monoclinic Ba$_{3}$P$_{14}$ (010)/monoclinic TiS$_{3}$ (001) interface
functional: r²SCAN+rVV10 with HSE06 band edges
valence band offset (film relative to the substrate): 0.376 eV
conduction band offset (film relative to the substrate): 1.72 eV

CaAgScTe3 [C2/m]
functional: r²SCAN+rVV10 shifted to the HSE06 gap
theoretical onset energy in excess of the band gap E$_{g}$: 0.78 eV
direct optical absorption onset E$_{onset}$ at 10 μm⁻¹: 2.07 eV
589 nm absorption coefficient due to k-conserving transitions: 12 per μm
ideal PCE at 0.5 μm absorber thickness (direct transitions only): 13.3 %

CrV$_{2}$O$_{6}$ [C2]
functional: r²SCAN+U
energy above the convex hull: 60 meV per atom
ρ: 3.58 g/cm^3

EuRuTeO$_{6}$ [P$\bar{3}$1c], Eu-151 Mossbauer data
functional: r2SCAN
europium isomer shift referenced to EuF$_{3}$: -6.1 mm/s

Ta$_{4}$CN [P$\bar{3}$m1]
functional: r2SCAN
ρ: 15.28 g/cm^3
formation energy ΔE$_{cp}$ relative to the most competing phases: 58 meV per atom
cohesive energy per atom: 8.19 eV atom⁻¹
Fermi-level density of states: 0.38 per eV per atom

Ba2MgC6O6N6 [R-3], S on N's site
functional: r²SCAN with HSE06 band edges
remark: further charges may be stable
ε(+/0) − E$_{v}$: 3.95 eV
E$_{c}$ − ε(+/0): 1.74 eV
ε(0/-) − E$_{v}$: 4.96 eV
E$_{c}$ − ε(0/-): 0.74 eV

LuCo$_{2}$ [P6$_{3}$/mmc]
functional: r2SCAN
magnetic moment per atom: 0.86 μB/atom

BiSc$_{2}$IrO$_{8}$ [Cmmm], T/K = 300
functional: r2SCAN
median mean free path Λ of thermal energy carriers: 63 nm
median velocity of the phonons responsible for heat conduction: 3.3 km s⁻¹
thermal-conductivity-weighted median phonon lifetime: 19 ps

GeH2Br2 [C2/c]
functional: G0W0+BSE
binding energy of the first direct exciton: 1.440 eV
photon energy of the first optically allowed exciton resonance: 5.965 eV
BSE refractive index at 589 nm: 1.832

Cs8Ga11 [R-3c]
functional: r2SCAN
saturation magnetic polarisation J$_{s}$: 0.016 T

CaLa$_{3}$Ir$_{2}$ [Ibam]
functional: r2SCAN
Im ε$_{inter}$ at ħω = 3 eV: 13
Im ε$_{inter}$ at ħω = 5 eV: 7.3

SrLaSi2 [Amm2]
functional: r2SCAN
remark: metallic, and in good metals electrons carry most of the heat
K/μ: 1.46
longitudinal sound velocity v$_{L}$: 4.94 km s⁻¹
transverse speed of sound: 2.95 km s⁻¹
v$_{m}$: 3.27 km s⁻¹
Debye temp.: 326 K
κ$_{ph}$,min: 0.68 W/m·K

Ba$_{5}$Ga$_{4}$Te$_{4}$S$_{7}$ [Imm2]
functional: r²SCAN+rVV10 and r²SCAN
max. thickness-shear k²: 4.3 %
maximum effective transverse piezoelectric stress constant of a clamped thin film: 0.26 C/m2
max. energy harvesting FoM: 0.65 GPa

TiGeS2Se2 [P-3m1]
functional: r²SCAN+rVV10
formation energy per atom: -0.87 eV atom⁻¹

green phase Y211
functional: r²SCANh
formation energy per atom: -3.02 eV atom⁻¹
lab value: formation enthalpy -2660 kJ/mol (orthorhombic Pnma, 298 K, dissolution calorimetry)

Mg$_{15}$ReC$_{24}$ [Cm]
functional: HISS
theoretical largest E$_{g}$ near the Fermi energy: 1.035 eV
theoretical energy gap between occupied and unoccupied states: 1.035 eV
highest spin moment of any atom: 0.440 μ_B

Pt$_{12}$In$_{3}$Sn [P4/mmm]
functional: r2SCAN
unscreened Drude ħω_p: 3.64 eV
lowest bare plasma energy over all polarisations: 3.26 eV
lowest plasmon frequency: 22.56 eV
solar absorptance α$_{s}$ (opaque): 39 %
daylight transmittance of a 10 nm film: 12 %
hyperbolic window width: 0.00 eV

tin niobate [C2/c]
functional: PBEsol
lowest optical phonon frequency at Γ (imaginary shown as negative): 62.38 cm-1

Ga$_{2}$TeSe$_{2}$ [I4$_{1}$md], self-trapped hole polaron
functional: r²SCAN+rVV10
remark: no self-trapped carrier was found
energy gain upon self-trapping: 0.00 eV

AgPd$_{2}$Sn [P4mm]
functional: SCAN
remark: doubtful: it includes the strain energy of another functional's geometry
formation energy per atom: -0.19 eV atom⁻¹

ReTc$_{2}$N [P$\bar{6}$m2]
functional: r2SCAN
shortest Tc–N distance: 2.13 Å
shortest Re–Tc distance: 2.69 Å

B4 zinc oxide, pair made of a missing Zn atom and F replacing O
functional: HSE06
remark: shallow levels aren't counted
maximum stable charge: 1 e
min. stable charge state: -1 e

Sc$_{4}$TiAu$_{5}$ [P4/mmm]
functional: r2SCAN
Ti magnetic moment: 1.03 μ_B

Ba$_{3}$Pt$_{8}$Zn [R3m]
functional: r2SCAN
DOS(E$_{F}$) (with SOC): 0.39 per eV per atom

(110)-oriented Ca$_{4}$P$_{2}$Te surface [I$\bar{4}$2d], terminated by a half-occupied layer of Ca, with P, Ca, Te, Ca, P, 2 Ca and P beneath, from the bulk band edges
functional: r²SCAN+rVV10
E$_{vac}$ − E$_{VBM}$: 3.23 eV

(011)-oriented Ag$_{2}$CdZn$_{3}$Ga$_{2}$S$_{8}$ surface [P1], AgS-terminated, with CdS beneath, from the bulk band edges
functional: r2SCAN
surface EA: 4.14 eV

(110)-oriented kesterite CZTS surface
functional: r2SCAN
surface energy per unit area: 0.89 J/m2

NaMgAs [P4/nmm]
functional: r²SCAN+rVV10
cell volume per atom: 22.6 Å3/atom
lab value: volume 23.26 Å³/atom (diffraction)

Ti$_{6}$Ir$_{5}$Pt [C2/m]
functional: r2SCAN
cell volume per atom: 14.9 Å3/atom

Nb2CTeS [P3m1]
functional: r²SCAN+rVV10
layer thickness d (between outermost atomic centres): 5.98 Å
layer strain upon isolation from the bulk: 0.0 %
interlayer distance in the bulk crystal: 9.18 Å
minimum interatomic separation between neighbouring layers: 3.73 Å

Mn$_{5}$CrO$_{8}$ [C2/m]
functional: r²SCAN+U
one-dimensional rms displacement of Mn atoms at 298 K: 0.072 Å
one-dimensional rms displacement of Cr atoms at 298 K: 0.064 Å
one-dimensional rms displacement of O atoms at 298 K: 0.077 Å

SrPt$_{5}$Au$_{7}$ [Imm2]
functional: r2SCAN
density of electronic states at ε$_{F}$: 0.45 per eV per atom